Computed values

DFT-r2SCAN predicts that GeSi (P2_1, no. 4) has a volume of 21.4 Å³/atom.
DFT-r2SCAN predicts that Mg3RhIr2Sn3 (P-62m, no. 189) has a unscreened plasma energy of free electrons of 4.37 eV, a least unscreened plasma energy over polarisations of 3.76 eV, a lowest plasmon of 16.58 eV, a plasmonic quality −ε1/ε2 at 633 nm of 0.21, a sunlight absorbed by an opaque piece of 41 % and a daylight through a 10 nm film of 36 %.
DFT-r2SCAN gives Fe4Ir3Pd (Pmmm, no. 47) a states at the Fermi level per eV per atom of its element (Fe 3d) of 0.44, a states at the Fermi level per eV per atom of its element (Ir 5d) of 0.39 and a states at the Fermi level per eV per atom of its element (Pd 4d) of 0.20.
DFT-r2SCAN gives Ba2Cu2ZrS5 (C2/m, no. 12) an elastic constant (C46) of 6.2 GPa.
Experiment gives Mo (Im-3m) a shear modulus of 126 GPa (bcc), a Young's modulus of 324 GPa (bcc, 298 K), a C11 of 441.6 GPa (single crystal), a C12 of 179 GPa (single crystal) and a C44 of 108.9 GPa (298 K, ultrasonic pulse superposition). WC predicts that bcc Mo has a density of states within about 0.4 eV of the Fermi level of 0.673 states/eV per atom, a shear modulus (Hill average) of 126.7 GPa, a Young's modulus (Hill average) of 330.6 GPa, an elastic constant C11 of 493.6 GPa, an elastic constant C12 of 176.0 GPa and an elastic constant C44 of 108.9 GPa.
DFT-r2SCAN gives LiSbF6 (R-3, no. 148) (T/K = 300) a lattice thermal conductivity (a) of 1.8 W/(m K), a lattice thermal conductivity (b) of 1.8 W/(m K) and a lattice thermal conductivity (c) of 2.0 W/(m K).
DFT-r2SCAN gives Ca5Pt3 (I4/mcm, no. 140) an energy of formation of -0.85 eV/atom.
DFT-r2SCAN predicts that BaSr3O4 (Cmmm, no. 65) has a strongest Raman line of 442 cm-1, a strongest Raman line percent of area of 58, a strongest Raman line efficiency of 8.2 ×10⁻⁹ per cm per sr, a total Raman efficiency of 14 ×10⁻⁹ per cm per sr and a mean electronic permittivity of 3.63.